Simulation summary

HSE06 hybrid DFT run on Tl2SrBe2F8 (#5) finished: theoretical E_gap = 5.77 eV
r2SCAN meta-GGA run on SrNiPdSi2 (#119) finished: 4d-projected local density of states at the Fermi level per eV per strontium atom = 0.47, 3d-projected local density of states at the Fermi level per eV per nickel atom = 0.78, 4d-projected local density of states at the Fermi level per eV per palladium atom = 0.32, 3p-projected local density of states at the Fermi level per eV per silicon atom = 0.48
r2SCAN meta-GGA run on Ca3Cu9Ga2 (Immm) finished: 3d-projected local density of states at the Fermi level per eV per calcium atom = 0.35, 3d-projected local density of states at the Fermi level per eV per copper atom = 0.10, 4s-projected local density of states at the Fermi level per eV per gallium atom = 0.050, 4p-projected local density of states at the Fermi level per eV per gallium atom = 0.80
r2SCAN meta-GGA run on Ba2AgO4 (I4/mmm) finished: elastic constant C11 = 189 GPa, elastic constant C12 = 56.1 GPa, elastic constant C13 = 56.9 GPa, elastic constant C33 = 190 GPa, elastic constant C44 = 38.0 GPa, elastic constant C66 = 45.5 GPa
r2SCAN meta-GGA run on PtS (P42/mmc), (101) surface finished: surface ionization potential (IP) = 5.67 eV
r2SCAN meta-GGA run on TlCaZrF7 (#63) finished: E_f = -3.72 eV per atom
r2SCAN+U shifted to the HSE06 gap run on CoMn5(PO4)6 (P1) finished: theoretical offset of the absorption onset above the band gap = 0.09 eV, direct absorption onset at α = 10 μm⁻¹ = 2.45 eV, α at 589 nm (direct transitions only) = 0.63 per μm, ideal PCE at 0.5 μm absorber thickness (direct transitions only) = 19.2 %
r2SCAN+rVV10 run on Sc2TeI4 (#12) finished: mass per unit volume = 4.74 g/cm3, energy above the convex hull of competing phases = 49 meV per atom, cohesive energy of the solid = 3.78 eV per atom
optB88-vdW run on WRu3Al2 (#123) finished: lowest optical phonon frequency at Γ (imaginary shown as negative) = 101.2 cm-1
r2SCAN+rVV10 shifted to the HSE06 gap run on AgSnSbSe3 (P21/m) finished: long-wavelength limit of the optical refractive index n_∞ = 4.12, electronic part of the relative permittivity (ε_el) = 17.0, RI at 589 nm = 4.97, Δn(λ → ∞) = 0.780, Δn at 589 nm = 1.706, direct absorption onset at α = 1 μm⁻¹ = 1.14 eV
r2SCAN meta-GGA run on CoTl/a-Al2O3 (remark: a learned potential made the glass) finished: work function of the separated electrode = 3.626 eV, unrelaxed work of adhesion = 0.298 J/m²
r2SCAN+rVV10 run on Cs3Zr2P5S18 (#9) finished: average volume per atom = 28.1 Å³ per atom; vs measured: volume = 28.04 Å³/atom (diffraction)